Calculations on Nd₂CoC in Immm, #71 with r2SCAN yield a bulk modulus K of 52 GPa. With r2SCAN+U, we obtain for MoVZnO$_4$ in C2/c a bulk modulus K of 178 GPa. With PBEsol, we obtain for MgSc2Se4 in P-42m a bulk modulus K of 27 GPa. With r2SCAN, we obtain for NiCa$_3$LiO$_6$ in R-3c a bulk modulus K of 124 GPa. With r2SCAN+U, we obtain for VPaO$_5$ in C2/c a bulk modulus K of 33 GPa. Calculations on SnRh$_2$Sb in P2$_1$/m with r2SCAN yield a bulk modulus K of 144 GPa. With r2SCAN, we obtain for SrCa$_2$P$_2$O$_8$ in R-3m a bulk modulus K of 106 GPa. Calculations on RbGeBiI6 in P312 with PET-OMat-S+D3(BJ) (machine-learned potential) yield a bulk modulus K of 13 GPa. Calculations on Hf$_3$ScC$_2$S$_2$ in P3m1 with r2SCAN yield a bulk modulus K of 169 GPa. With r2SCAN, we obtain for Y$_5$CSe$_4$ in I4/m a bulk modulus K of 82 GPa. Calculations on SrHfBi2 in R-3m with r2SCAN+rVV10 yield a bulk modulus K of 53 GPa. With r2SCAN, we obtain for NiAs-type palladium antimonide a bulk modulus K of 115 GPa. Calculations on β-molybdenum diboride in R-3m with r2SCAN yield a bulk modulus K of 312 GPa. As measured, it has a bulk modulus of 314 GPa (powder, synchrotron XRD in diamond anvil cell to 24.1 GPa). With r2SCAN, we obtain for BiSn$_3$Rh$_4$ in Pm a bulk modulus K of 127 GPa. With r2SCAN, we obtain for Nb$_3$Ta$_2$Hf in P4/mmm a bulk modulus K of 161 GPa. Calculations on SrZn2N2 in C2/m with r2SCAN yield a bulk modulus K of 118 GPa. Calculations on Sr2Ni4GeSi in P-3m1 with r2SCAN yield a bulk modulus K of 84 GPa. Calculations on Ir$_5$Th in P6/mmm with r2SCAN yield a bulk modulus K of 265 GPa. Calculations on VNbHf$_2$N$_2$ in Pm with PBEsol yield a bulk modulus K of 224 GPa. With PBEsol, we obtain for HfZrCoSi2 in I-4m2 a bulk modulus K of 149 GPa. With r2SCAN, we obtain for Fe$_4$GeSe$_6$ in P-4m2 a bulk modulus K of 20 GPa. With r2SCAN+U, we obtain for VNdO$_3$ in P2$_1$/m a bulk modulus K of 186 GPa. With r2SCAN, we obtain for cesium lead trifluoride in R3c a bulk modulus K of 33 GPa. With r2SCAN+rVV10, we obtain for C$_7$H$_6$HgI$_2$N$_2$ in P2$_1$/c a bulk modulus K of 12 GPa. With SevenNet-0 (machine-learned potential), we obtain for Ga$_2$Cd$_2$ZnLa$_2$ in Cm a bulk modulus K of 57 GPa. Calculations on CaCoP$_2$O$_8$ in C2/m with r2SCAN+U yield a bulk modulus K of 63 GPa. Calculations on Sn$_8$IrLa$_4$ in Pmm2 with r2SCAN yield a bulk modulus K of 58 GPa. Calculations on Co$_3$MnSc$_2$ in P-3m1 with PET-OMat-S (machine-learned potential) yield a bulk modulus K of 121 GPa. Calculations on NbZrNO$_3$ in P2$_1$ with PBEsol yield a bulk modulus K of 219 GPa. Calculations on Pb2GeS2Se in I4/mmm with PET-MAD-S 1.6 (machine-learned potential) yield a bulk modulus K of 56 GPa. Calculations on Pt$_6$RhMo$_2$ in C2/m with r2SCAN yield a bulk modulus K of 286 GPa. With r2SCAN, we obtain for Mn$_3$Co$_3$Ge$_2$Te$_4$ in P-6m2 a bulk modulus K of 32 GPa.